[DFT-r2SCAN] Pt₃AgO (space group No. 10): volume per atom = 14.7 Å³ per atom
[rVV10] Ge₃O₄ (space group No. 14), -0.75% uniaxial strain along [001]: volume per atom = 13.7 Å³ per atom
[DFT-PBEsol] LiTiPb₂O₆ (space group No. 87): volume per atom = 11.7 Å³ per atom
[DFT-HSE06] RbCdAsBr₃Cl₃ (space group No. 1): volume per atom = 34.3 Å³ per atom
[DFT-r2SCAN] KCu₃S₂ (space group No. 166): volume per atom = 18.1 Å³ per atom; vs experiment: KCu3S2 (C2/m): volume 18.23 Å³/atom (diffraction)
[DFT-PBEsol] Sc₂TiInO₆ (space group No. 146): volume per atom = 11.6 Å³ per atom
[DFT (LDA)] Ta₃Cu (space group No. 65): volume per atom = 15.8 Å³ per atom
[r²SCAN+U] Cs₂Cu₃IrF₁₂ (space group No. 166): volume per atom = 16.2 Å³ per atom
[DFT-r2SCAN] Ga3AlAsSb3 (space group R3m): volume per atom = 27.5 Å³ per atom
[DFT-PBEsol] TiVN₂ (space group No. 227): volume per atom = 8.8 Å³ per atom
[DFT-PBEsol] stannite Cu2HgSnSe4 (space group I-42m), +1.2% biaxial strain in the (001) plane: volume per atom = 24.4 Å³ per atom; vs experiment: unstrained Cu2HgSnSe4 (I-42m): volume 24.25 Å³/atom (diffraction)
[DFT-r2SCAN] LaBiO₃ (space group No. 161): volume per atom = 17.1 Å³ per atom
[DFT-r2SCAN] Bi7NbSi8O28 (space group P1): volume per atom = 13.3 Å³ per atom
[SCAN+rVV10] CsKLiBi (space group R3m): volume per atom = 42.0 Å³ per atom
[r²SCAN+SOC] Hf₂Nb₂CN₂ (space group No. 44): volume per atom = 12.8 Å³ per atom
[PET-OMat-S (machine-learned potential)] CeBiTe (space group No. 129): volume per atom = 31.7 Å³ per atom
[r²SCAN+rVV10] Li₂SrBr₄ (space group No. 12): volume per atom = 29.8 Å³ per atom
[DFT-r2SCAN] Sr₂GeSi₂ (space group No. 12): volume per atom = 25.9 Å³ per atom
[DFT-r2SCAN] Ni₃Ir₂Zn₂ (space group No. 12): volume per atom = 12.4 Å³ per atom
[DFT-HSE06] ordered Al₀.₅Ga₁.₅Te₃ (space group No. 1): volume per atom = 32.4 Å³ per atom
[DFT-r2SCAN] Mg3Zn2CdCl6 (space group C2/m) (remark: doubtful: it relaxed to a cell whose proportions differ from the given one's by over 8%): volume per atom = 26.8 Å³ per atom
[SevenNet-0 (machine-learned potential)] PbCd₂ZnSe₄ (space group No. 6), -1.2% biaxial strain in the (001) plane: volume per atom = 29.9 Å³ per atom
[MACE-MPA-0 (machine-learned potential)] K3Tl2Br5 (space group I4/mmm): volume per atom = 38.1 Å³ per atom
[r²SCAN+SOC] RhPt₂Zn (space group No. 65), -4.5% biaxial strain in the (001) plane: volume per atom = 13.8 Å³ per atom
[MS-PBEl] VWAl (space group No. 156): volume per atom = 14.7 Å³ per atom
[r²SCAN+D3(BJ)-ATM+SOC] Cs₂MgSiS₄ (space group No. 121): volume per atom = 28.0 Å³ per atom
[DFT (LDA)] MgRuO₄ (space group No. 30): volume per atom = 10.1 Å³ per atom
[DFT-r2SCAN] GdB2C2 (space group P4/mbm): volume per atom = 10.5 Å³ per atom
[r²SCANh] Ba₂InPaO₆ (space group No. 87): volume per atom = 15.9 Å³ per atom
[DFT-r2SCAN] La₂Ni₂Si (space group No. 71): volume per atom = 20.0 Å³ per atom
[DFT-HSE06] Zn₃TeSe₂ (space group No. 9): volume per atom = 25.0 Å³ per atom
[DFT-r2SCAN] NaFeNb₂O₆ (space group No. 137): volume per atom = 11.3 Å³ per atom